{"formula": "Dy2O3 (Ia-3, Z = 16, diffraction)", "source": "experimental", "unit-cell volume [Å³]": 1201}
{"formula": "NiAsSe (P213, Z = 4)", "source": "experimental", "unit-cell volume [Å³]": 199.7}
{"formula": "NdPdTl (Fe2P type, P-62m, Z = 3)", "source": "experimental", "unit-cell volume [Å³]": 206.3}
{"formula": "Gd3Sc2Ga3O12 (garnet, Ia-3d, 160 atoms per cell)", "source": "experimental", "unit-cell volume [Å³]": 1974}
{"formula": "BeNi (CsCl type, Pm-3m, Z = 1)", "source": "experimental", "unit-cell volume [Å³]": 17.82}
{"formula": "ScH4NF4 (Pnma, Z = 8, 93 K, diffraction)", "source": "experimental", "unit-cell volume [Å³]": 858.6}
{"formula": "GeH12N4F8 (Pccn, Z = 4, 293 K, diffraction)", "source": "experimental", "unit-cell volume [Å³]": 803.8}
{"formula": "MnB2 (P6/mmm, Z = 1, powder X-ray diffraction)", "source": "experimental", "unit-cell volume [Å³]": 23.77}